Calculated properties

Q: What does DFT-r2SCAN give for CuGeRh₂ (space group P4/mmm)?
A: The Vzz(Ge) is 4.70 ×10²¹ V/m², the germanium electric field gradient (EFG) asymmetry parameter is 0.00, the Ge quadrupolar coupling constant CQ (absolute value) is 22.3 MHz and the maximum germanium nuclear quadrupole resonance (NQR) frequency is 3.72 MHz.

Q: What does HSEsol give for O₃SnSr (space group P6₃mc) (pressure: 15 GPa)?
A: The calculated E_gap is 4.57 eV.
When O3SnSr (Pnma) at ambient pressure is measured, the band gap is 3.9 eV (powder, 295 K, UV-Vis-NIR reflectance).

Task: estimate the QSGW with the vertex result for Al₂O₄Sr (space group P2₁) (r2SCAN-optimized structure).
Answer: calculated E_gap 8.66 eV
When it is measured, the band gap is 6.5 eV.

Q: What does DFT-PBEsol give for AlCr₂SnTi₄ (space group P4̄m2)?
A: The calculated E_gap is 0.00 eV.